| Crystal | Symmetry | System | Method | Remark | Volume [Å³/atom] | measured |
|---|---|---|---|---|---|---|
| Sr2ZnNSb | P21/m | - | SevenNet-0 (machine-learned potential) | - | 25.5 | - |
| tetragonal TaZnAl2 | P4/mmm, no. 123 | - | PET-OMAD-S (machine-learned potential) | - | 15.1 | - |
| tetragonal LaPt3P | P4mm, no. 99 | - | r2SCAN | - | 18.4 | - |
| Bi2Te2O | C2/m | - | rev-vdW-DF2 | - | 27.6 | - |
| NaGaSnN2 | P63mc | - | HSE06 | - | 14.4 | - |
| tetragonal MgHg2MnTe4 | P-4m2, no. 115 | - | PET-OMat-S (machine-learned potential) | not the ground state | 34.9 | - |
| tetragonal Tl4Se5Te | I4/m, no. 87 | - | r2SCAN | - | 28.1 | - |
| tetragonal Ti2Nb3Mo4 | I4/mmm, no. 139 | - | r2SCAN | - | 16.4 | - |
| orthorhombic Al5GaP5As | Pmm2, no. 25 | - | HSE06 | - | 20.9 | - |
| rhombohedral SrLaPSe | R3m, no. 160 | (0001) in-plane biaxial strain of -0.8% | r2SCAN | - | 29.3 | - |
| triclinic germania | P1, no. 1 | - | r2SCAN | - | 16.5 | GeO2 (P42/mnm): volume 9.26 Å³/atom (diffraction) |
| BaIr | R-3m | at 8 GPa | HSE06 | - | 25.3 | - |
| Al2Ge | P-3m1 | - | r²SCAN+D3(BJ) | - | 18.9 | - |
| Bi4Te4SeS | P2/m | -1.5% uniaxial strain along [010] | PET-OMat-S+D3(BJ) (machine-learned potential) | - | 31.0 | - |
| SrW0.25Cr0.75O4 | I4_1/a, no. 88 | randomly substituted solid solution | r2SCAN | - | 14.1 | - |
| orthorhombic La3Cu6Ga5 | Immm, no. 71 | - | r2SCAN | - | 18.1 | - |
| trigonal In2Al4P3Sb3 | P3m1, no. 156 | (0001) in-plane biaxial strain of -2% | PBEsol | - | 25.4 | - |
| orthorhombic MgRuO4 | Pnc2, no. 30 | (001) in-plane biaxial strain of -0.8% | PBEsol | - | 10.4 | - |
| orthorhombic YRuZn2 | Pnma, no. 62 | - | r2SCAN | - | 18.0 | - |
| monoclinic Cu2SiS3 | - | - | PET-OMat-S (machine-learned potential) | - | 17.8 | - |
| Rb3KHg2F9 | P-3m1 | - | r2SCAN | - | 19.2 | - |
| orthorhombic Sr2NiGa5Si | Pmma, no. 51 | - | r2SCAN | - | 20.7 | - |
| trigonal VW2Si3C6 | P3m1, no. 156 | - | PET-MAD-S 1.6 (machine-learned potential) | - | 11.2 | - |
| tetragonal HfTiGe2O8 | I-4, no. 82 | (001) in-plane biaxial strain of -1.6% | PBEsol | - | 9.6 | - |